formula, source, volume of the unit cell
"YOF (γ, tetragonal, P4/nmm, 6 atoms per cell, stabilised by excess fluoride)", lab-measured, "84.83 Å³, or 14.14 Å³ per atom"
"Na2Mo6Te6 (P63/m, Z = 1)", lab-measured, "339.4 Å³, or 24.24 Å³ per atom"
"CuAlO2 (rhombohedral, R-3m, hexagonal axes, 12 atoms per cell)", lab-measured, "120.4 Å³, or 10.03 Å³ per atom"
"C8H22I6N2Pb (P21/c, 78 atoms per cell, 173 K, diffraction)", lab-measured, "1145 Å³, or 14.68 Å³ per atom"
"ZnAl2S4 (α, spinel, Fd-3m, Z = 8, single crystal)", lab-measured, "1003 Å³, or 17.91 Å³ per atom"
"BaSrFe4O8 (P-31m, 14 atoms per cell, diffraction)", lab-measured, "208.4 Å³, or 14.88 Å³ per atom"
"BaCd11 (tetragonal, I41/amd, Z = 4)", lab-measured, "1122 Å³, or 23.38 Å³ per atom"
"Rh17Ge22 (tI156 chimney-ladder, I-42d, 156 atoms per cell)", lab-measured, "2464 Å³, or 15.79 Å³ per atom"